1. Y₂Sc₃In₃N₈ (C2/m), lutetium substitutional on yttrium (Lu_{Y}), 1 in every 4 substituted: r²SCAN+rVV10 calculated maximum gap around the Fermi energy 1.770 eV, calculated HOMO-LUMO energy gap ΔEHL 1.770 eV
2. Cs₃MnO₃ (P1), rubidium substitutional on cesium (Rb_{Cs}) (5-fold site), 1 in every 12 substituted: r²SCAN+rVV10 calculated maximum gap around the Fermi energy 1.717 eV, calculated HOMO-LUMO energy gap ΔEHL 1.717 eV
3. cesium iodate (Pmn2₁): HISS calculated maximum gap around the Fermi energy 5.052 eV, calculated HOMO-LUMO energy gap ΔEHL 5.052 eV; vs expt.: CsIO3 (R3m): band gap 4.2 eV (powder)
4. NbBr₂I₂ (Immm), sulfur substitutional on bromine (S_{Br}), 1 in every 12 substituted: r²SCAN+D3(BJ)-ATM calculated maximum gap around the Fermi energy 0.892 eV, calculated HOMO-LUMO energy gap ΔEHL 0.892 eV
5. beta-Y2Si2O7 (C2/m): GW (G0W0 from r²SCAN) calculated maximum gap around the Fermi energy 7.010 eV, calculated HOMO-LUMO energy gap ΔEHL 7.010 eV
6. Ba2TiSnO6 (Fm-3m): HSE06 calculated maximum gap around the Fermi energy 4.581 eV, calculated HOMO-LUMO energy gap ΔEHL 4.581 eV
7. Th3P4-type Th₃As₄, bismuth substitutional on arsenic (Bi_{As}), 12.5% Bi substitution: LAK calculated maximum gap around the Fermi energy 0.472 eV, calculated HOMO-LUMO energy gap ΔEHL 0.472 eV; vs expt.: undoped Th3As4 (I-43d): band gap 0.43 eV (experimental value quoted from the Gmelin handbook)
8. Ga₅As₂Sb₃ (Cm), neutral missing arsenic atom (v_{As}) (site 2 of 2), 30-atom supercell: HSE06 calculated maximum gap around the Fermi energy 0.201 eV, calculated HOMO-LUMO energy gap ΔEHL 0.000 eV
9. alpha-lithia, rhenium substitutional on lithium (Re_{Li}), 3.85% Re substitution: HSE06 calculated maximum gap around the Fermi energy 2.570 eV, calculated HOMO-LUMO energy gap ΔEHL 2.525 eV; vs expt.: undoped Li2O (Fm-3m): band gap 8.0 eV
10. LiLuPdGe (F4̄3m), zirconium substitutional on lutetium (Zr_{Lu}), 1 in every 8 substituted: WC calculated maximum gap around the Fermi energy 0.454 eV, calculated HOMO-LUMO energy gap ΔEHL 0.000 eV
11. Ag₂CdGeS₄ (Pmn2₁): HSE06 calculated maximum gap around the Fermi energy 1.761 eV, calculated HOMO-LUMO energy gap ΔEHL 1.761 eV; vs expt.: Ag2CdGeS4 (orthorhombic): band gap 2.32 eV
12. indium niobate (P2/c): mBEEF calculated maximum gap around the Fermi energy 3.739 eV, calculated HOMO-LUMO energy gap ΔEHL 3.739 eV
13. beta-Ge3N4 (P63/m), Sb substituting for N (site 2 of 2), 1 in 16: MS1 (remark: doubtful: the cell isn't fully relaxed) calculated maximum gap around the Fermi energy 1.086 eV, calculated HOMO-LUMO energy gap ΔEHL 0.000 eV
14. In3Ga5Te4Se4 (Pm), As substituting for Se (site 4 of 4), 1 in 8: HSE06+D3(BJ) calculated maximum gap around the Fermi energy 0.704 eV, calculated HOMO-LUMO energy gap ΔEHL 0.000 eV
15. ZnAl2Se3Te (P1): r2SCAN calculated maximum gap around the Fermi energy 2.377 eV, calculated HOMO-LUMO energy gap ΔEHL 2.377 eV
16. CdCoC2O6 (R-3): HSE06 calculated maximum gap around the Fermi energy 4.474 eV, calculated HOMO-LUMO energy gap ΔEHL 4.474 eV, largest local spin magnetic moment μ_spin 2.731 Bohr magnetons
17. half-Heusler TiPtGe, lanthanum substitutional on titanium (La_{Ti}), 1 in every 8 substituted: B3PW91 calculated maximum gap around the Fermi energy 1.276 eV, calculated HOMO-LUMO energy gap ΔEHL 0.000 eV
18. RbKAu₂S₂ (Amm2), silver substitutional on gold (Ag_{Au}), 12.5% Ag substitution: HSE06 calculated maximum gap around the Fermi energy 2.943 eV, calculated HOMO-LUMO energy gap ΔEHL 2.943 eV
19. manganese disulfide, iron substitutional on manganese (Fe_{Mn}) in a sheet, 14.3% Fe substitution: r²SCAN+rVV10 (remark: doubtful: the moment doesn't fit the electron count, so bands are partly filled on this k-mesh) calculated maximum gap around the Fermi energy 0.486 eV, calculated HOMO-LUMO energy gap ΔEHL 0.000 eV
20. Cu2CdSiSe4 (Pmn21), Sn substituting for Si, 1 in 4: PBE0-1/3 calculated maximum gap around the Fermi energy 2.572 eV, calculated HOMO-LUMO energy gap ΔEHL 2.572 eV
21. MgGa₂Se₂Te₂ (P1), calcium substitutional on magnesium (Ca_{Mg}), 1 in every 5 substituted: HSE06 calculated maximum gap around the Fermi energy 2.455 eV, calculated HOMO-LUMO energy gap ΔEHL 2.455 eV
22. RbKMg₂H₆ (P4/mmm), cesium substitutional on potassium (Cs_{K}), 1 in every 4 substituted: HSE06 calculated maximum gap around the Fermi energy 3.283 eV, calculated HOMO-LUMO energy gap ΔEHL 3.283 eV
23. In₄S₃Se₃ (Pm), silicon substitutional on indium (Si_{In}) (site 3 of 8), 1 in every 16 substituted: HSE06+D3(BJ) calculated maximum gap around the Fermi energy 1.166 eV, calculated HOMO-LUMO energy gap ΔEHL 0.000 eV
24. CrIn₂SbO₈ (Cmmm), sulfur substitutional on oxygen (S_{O}) (next to 1 Cr), 1 in every 16 substituted: HSE12 (remark: doubtful: the cells may differ in a second way, such as a distortion that only some of them made, so their differences needn't come from the stated change) calculated maximum gap around the Fermi energy 1.544 eV, calculated HOMO-LUMO energy gap ΔEHL 1.544 eV